{"compound": "alpha-BiFeO₃", "system": "(11-20) biaxial strain, ε = +2%", "method": "HISS", "calculated minimum direct band gap [eV]": 4.377, "maximum spin magnetic moment on a single atom [μB]": 4.144, "lab value": "unstrained BiFeO3 (rhombohedrally distorted perovskite, R3c): ordered moment 4.11 μB (single crystal, for Fe)"}
{"compound": "beta-GaS", "space_group": "P63/mmc", "method": "r²SCAN and r²SCAN+rVV10", "clamped-ion dielectric permittivity ε(∞)": 5.86, "ionic dielectric constant": 2.17, "refractive index": 2.42, "optical anisotropy Δn": 0.325, "sub-bandgap reflectance": 0.173, "high-frequency polarizability α∞ [Å³ per formula unit]": 6.37, "lab value": "electronic permittivity 5.3 (hexagonal, along c), refractive index 2.715 (at 633 nm)"}
{"compound": "NpTeO5", "system": "sheet", "method": "PBEsol+U+D3(BJ)", "net magnetization [μB per atom]": 0.14}
{"compound": "tetragonal LaPd₂Bi₂", "space_group": "P4/nmm", "method": "r²SCAN+rVV10", "N_5d(EF) of La in states/(eV·La atom)": 0.53, "N_4f(EF) of La in states/(eV·La atom)": 0.12, "N_4d(EF) of Pd in states/(eV·Pd atom)": 0.25, "N_6s(EF) of Bi in states/(eV·Bi atom)": 0.037, "N_6p(EF) of Bi in states/(eV·Bi atom)": 0.38}